Calculated properties

Task: estimate the hybrid DFT (HSE06) result for C$_{2}$H$_{10}$N$_{2}$O$_{8}$P$_{2}$Zn$_{2}$ (C2/c, #15).
Answer: calculated minimum direct band gap 6.32 eV and calculated band gap including spin-orbit coupling 6.32 eV

Task: estimate the hybrid DFT (HSE06) result for C$_{13}$H$_{18}$F$_{3}$NO$_{4}$ (P2$_{1}$, #4).
Answer: calculated minimum direct band gap 5.39 eV and calculated band gap including spin-orbit coupling 5.37 eV

Q: What does hybrid DFT (HSE06) give for CdGe$_{2}$O$_{5}$ (P-1, #2)?
A: The calculated minimum direct band gap is 3.86 eV.

Q: What does hybrid DFT (HSE06) give for FeRuO$_{4}$ (iron ruthenium oxide) (P2$_{1}$2$_{1}$2, #18)?
A: The calculated minimum direct band gap is 1.50 eV.

Task: estimate the hybrid DFT (HSE06) result for cupric hexafluorosilicate (P-1, #2).
Answer: calculated minimum direct band gap 4.82 eV

Q: What does hybrid DFT (HSE06) give for Cs$_{2}$AgLuBr$_{6}$ (cesium silver lutetium bromide) (Fm-3m, #225)?
A: The calculated minimum direct band gap is 4.83 eV and the calculated band gap including spin-orbit coupling is 4.28 eV.

Task: estimate the hybrid DFT (HSE06) result for Mn$_{2}$TeS (Pmn2$_{1}$, #31).
Answer: calculated minimum direct band gap 2.45 eV and calculated band gap including spin-orbit coupling 2.38 eV

Task: estimate the hybrid DFT (HSE06) result for HfVI$_{6}$ (hafnium vanadium iodide) (P-31m, #162).
Answer: calculated minimum direct band gap 2.55 eV and calculated band gap including spin-orbit coupling 2.44 eV

Experiment gives Li(H2SeO3)(HSeO3) (Pc) an optical gap of 4.9 eV (single crystal, 298 K, approximate value, optical absorption edge).
Task: estimate the QSGW result for lithium trihydrogen selenite (Pc, #7) (at the r2SCAN geometry).
Answer: calculated minimum direct band gap 8.68 eV

Q: What does hybrid DFT (HSE06) give for Rb2AcNpSe4 (P2/m)?
A: The calculated minimum direct band gap is 2.00 eV.

Q: What does DFT (r2SCAN) give for rhombohedral ZnB9N (R-3m)?
A: The calculated minimum direct band gap is 1.57 eV.

Task: estimate the hybrid DFT (HSE06) result for Ba$_{4}$SnAs$_{4}$ (barium tin arsenide) (P4$_{2}$/nmc, #137).
Answer: calculated minimum direct band gap 0.84 eV, calculated band gap including spin-orbit coupling 0.77 eV and calculated lowest direct energy gap with spin–orbit effects 0.77 eV

Q: What does hybrid DFT (HSE06) give for Mg$_{2}$CdZnSe$_{4}$ (magnesium cadmium zinc selenide) (I-42m, #121)?
A: The calculated minimum direct band gap is 2.72 eV, the calculated band gap including spin-orbit coupling is 2.58 eV and the calculated lowest direct energy gap with spin–orbit effects is 2.58 eV.

Task: estimate the hybrid DFT (HSE06) result for cobalt ultraphosphate (P2$_{1}$/c, #14).
Answer: calculated minimum direct band gap 5.01 eV

Q: What does hybrid DFT (HSE06) give for VO$_{5}$I (Cc, #9)?
A: The calculated minimum direct band gap is 3.33 eV, the calculated band gap including spin-orbit coupling is 3.33 eV and the calculated lowest direct energy gap with spin–orbit effects is 3.33 eV.

Task: estimate the hybrid DFT (HSE06) result for CsNaMoS$_{4}$ (cesium sodium molybdenum sulfide) (P2$_{1}$/m, #11).
Answer: calculated minimum direct band gap 2.38 eV and calculated band gap including spin-orbit coupling 2.16 eV

Q: What does hybrid DFT (HSE06) give for La$_{2}$GaN$_{3}$ (lanthanum gallium nitride) (C2/c, #15)?
A: The calculated minimum direct band gap is 2.79 eV.

Q: What does DFT (r2SCAN) give for barium zinc oxide (Pna2$_{1}$, #33)?
A: The calculated minimum direct band gap is 2.76 eV.

Q: What does DFT (r2SCAN) give for BaCa$_{2}$In$_{6}$O$_{12}$ (barium calcium indium oxide) (P-6, #174)?
A: The calculated minimum direct band gap is 2.76 eV.

Q: What does r2SCAN+U give for Ca$_{3}$Mn$_{3}$As$_{4}$O$_{16}$ (P2$_{1}$/c, #14)?
A: The calculated minimum direct band gap is 2.83 eV.

Q: What does r2SCANh give for Bi3AlO6 (Cc)?
A: The calculated minimum direct band gap is 4.04 eV and the mass density is 8.04 g/cm3.

As measured, OsNiCa2O6 (P21/c) has a band gap of 0.33 eV (polycrystal, transport gap from activated four-probe dc conductivity).
Q: What does r2SCANh give for double perovskite OsNiCa$_{2}$O$_{6}$?
A: The calculated minimum direct band gap is 0.74 eV, the mass density is 6.28 g/cm3 and the energy relative to competing phases is -30 meV atom⁻¹.

Q: What does r2SCAN+rVV10 give for SrPb$_{2}$SnBr$_{8}$ (strontium lead tin bromide) (P2/m, #10)?
A: The calculated minimum direct band gap is 2.90 eV and the calculated band gap including spin-orbit coupling is 2.09 eV.

Task: estimate the hybrid DFT (HSE06) result for Cs$_{3}$Na$_{3}$CdCl$_{8}$ (cesium sodium cadmium chloride) (R-3m, #166).
Answer: calculated minimum direct band gap 5.40 eV and calculated band gap including spin-orbit coupling 5.35 eV